Simulation summary

HSE06 with spin–orbit coupling predicts that electrons in HfSiO4 (space group I41/amd) has a maximum S²σ/τ at room temperature of 38 ×10¹⁰ W/(m K² s), a maximum S²σ/τ at 600 K of 62 ×10¹⁰ W/(m K² s) and a maximum S²σ/τ at 900 K of 71 ×10¹⁰ W/(m K² s). r2SCAN predicts that Sc4Co3 (space group R-3m) has a bulk elastic modulus of 78 GPa. r2SCAN predicts that TaCoB2 (space group Pnma) has a bulk elastic modulus of 314 GPa. r2SCAN predicts that YCoNi (space group Imma) has a ΔEf of -0.2 eV/atom. r²SCAN+U predicts that Co₂Mn₃Sn(PO₄)₆ (space group P1) has an effective mass of holes at an angle of 17° to [011] of 2.7 m0, an effective mass of holes at an angle of 15° to [111̄] of 3.3 m0 and an effective mass of holes at an angle of 24° to [101] of 4.9 m0. r2SCAN gives MgNi₂H₃ (space group Cmce) a Ni quadrupolar coupling magnitude of 6.76 MHz and a highest Ni NQR frequency of 3.41 MHz. r2SCAN predicts that CaPt₂As₂ (space group P4/nmm) has a hyperbolic spectral bandwidth Δ(ħω) of 0.00 eV and a mean imaginary dielectric constant ε₂ due to interband transitions at wavelengths of 800 to 2500 nm of 33. r²SCAN+rVV10 predicts that β-TeO₂ (for T = 600 K) has a phonon thermal conductivity along b of 3.5 W/(m K). r2SCAN gives Hf2AlSn3 (space group Amm2) a DOS at the Fermi level of 0.27 per eV per atom. PBEsol gives Ba₂CuPdGe₆ (space group Amm2) a lowest zone-centre optic mode frequency (negative when imaginary) of 79.23 cm-1. r2SCAN gives Li₂YScPd₂Sn₂ (space group P4̄m2) a calculated E_gap of 0.3 eV. r²SCAN+U predicts that Cs₂VO(P₂O₇) (space group Pnma) has a single-crystal elastic constant C11 of 37.2 GPa, a single-crystal elastic constant C12 of 12.4 GPa, a single-crystal elastic constant C13 of 22.7 GPa, a single-crystal elastic constant C22 of 77.7 GPa, a single-crystal elastic constant C23 of 25.0 GPa and a single-crystal elastic constant C33 of 72.9 GPa. r2SCAN gives Ca₃PbS₄ (space group P4/mmm) (at p = 6 GPa) a lowest zone-centre optic mode frequency (negative when imaginary) of 52.65 cm-1. r2SCAN predicts that CaSc₂S₄ (space group Pnma) has a ΔEf of -2.3 eV/atom. HSE06 predicts that ZrNF (space group P21/c) has a volume per atom of 13 A^3/atom. HSE06 gives InAlSb2 (space group P3m1) a volume per atom of 32 A^3/atom. r2SCAN predicts that Mg₁₄NiFeO₁₆ (space group P4/mmm) has an antiferromagnetic-to-paramagnetic transition temperature of 60 K, a molecular-field ordering temperature of 244 K, a paramagnetic Curie temperature θp of -215 K, a magnon bandwidth W of 69 meV, a spin-wave velocity vsw (maximum) of 24 km/s and a minimum spin-wave velocity of 4.5 km/s. r2SCAN gives TbAgSe₂ (space group I4₁md) a volume per atom of 25 A^3/atom. r²SCAN+rVV10 and r²SCAN gives ordered Mg₀.₂Hg₀.₄Cd₀.₄Te (space group I4̄m2) an average electronic dielectric constant of 8.81. r²SCAN with spin–orbit coupling gives Sc2W3O12 (space group P2/c) a r2SCAN Eg w/ SOC of 3.73 eV. a search for hops corrected in HSE06 (with a learned potential, which alone relaxed some or all structures) gives PbHfO₃ (space group I4/m) a copper interstitial migration energy along the most favorable pathway (HSE06) of 0.448 eV. AMSET without the carriers' screening of phonons (r²SCAN's bands fitted to HSE06's, with spin-orbit coupling) predicts that HgS (space group C2/c) (temperature: 900, bands: hse06, carriers: electrons, doping: 19) has a Seebeck coefficient calculated with AMSET at 900 K and an electron concentration of 10¹⁹ cm⁻³ of -464 μV/K, a maximum n-type power factor at 900 K (AMSET) of 15.0 μW/(cm K²), a (S²σ)_max along the best-performing axis (n-type, T = 900 K, AMSET) of 24.8 μW/(cm K²), an n-type power factor anisotropy at 900 K (AMSET, best-axis peak over worst-axis value at the same doping) of 8.4 and a maximum figure of merit zT under electron doping at 900 K using an assumed lattice thermal conductivity of 0.72. PBEsol+DMFT gives Mg₂Mo₃O₈ (space group P6₃mc) a maximum long-time d-shell magnetic moment in the paramagnetic phase of 0.000 μ_B and a largest instantaneous d-shell moment m_inst of 1.577 μ_B. r²SCAN+rVV10 predicts that a film of hexagonal Hf(101̄0) on triclinic HfZrO₄(001) [baddeleyite (001)] has a closest atomic contact across the interface of 2.05 Å and an interface dipole of 0.27 eV. r2SCAN gives MgMoN2 (space group P63/mmc) (+2% uniaxial strain along [0001]) an a-axis length of 2.903 Å, a c-axis lattice parameter of 10.74 Å, a density of 6.284 g cm⁻³, a mean distance to the closest neighbouring atom of 2.135 Å, a shortest N nearest-neighbour distance of 2.123 Å and a largest N–ligand distance in the first coordination shell of 2.171 Å. In experiments on unstrained MgMoN2 (P63/mmc), a = 2.911, c = 10.55 Å (powder XRD). PET-MAD-S 1.6 (machine-learned potential) predicts that Tl2Cu2HfS4 (space group C2/m) has a ΔEf of -0.9 eV/atom. r2SCAN gives TiMo₅ (space group Cmmm) a DOS within ~0.2 eV of EF of 0.444 states/eV per atom. r2SCAN predicts that YPtGa2Al4 (space group P4/mmm) has an interband part of Im ε(ω) at a photon energy of 3 eV of 17 and an interband part of Im ε(ω) at a photon energy of 5 eV of 7.7. r2SCAN predicts that Hf₂Pt₃ (space group Cmcm) has an interband part of Im ε(ω) at a photon energy of 3 eV of 12 and an interband part of Im ε(ω) at a photon energy of 5 eV of 17. PBEsol gives LaRuP (space group P4/nmm) a ΔEf of -1.1 eV/atom. r²SCAN with HSE06 band edges gives the N_{O} defect in LaCuOS (space group P4/nmm) a (0/-1) defect level above the top of the valence band of 0.04 eV and a (0/-1) defect level below the bottom of the conduction band of 2.85 eV. r²SCAN+rVV10 predicts that SbSCl₉ (space group C2/m) has an electron occupation of the 5s subshell per antimony atom of 1.3, a DOS-weighted average of E − E_VBM over occupied Sb 5s states of -10.16 eV, an electron occupation of the 5p subshell per antimony atom of 2.2, an electron occupation of the 3p subshell per sulfur atom of 3.2, an electron occupation of the 3p subshell per chlorine atom of 5.3 and a DOS-weighted average of E − E_VBM over occupied Cl 3p states of -1.79 eV.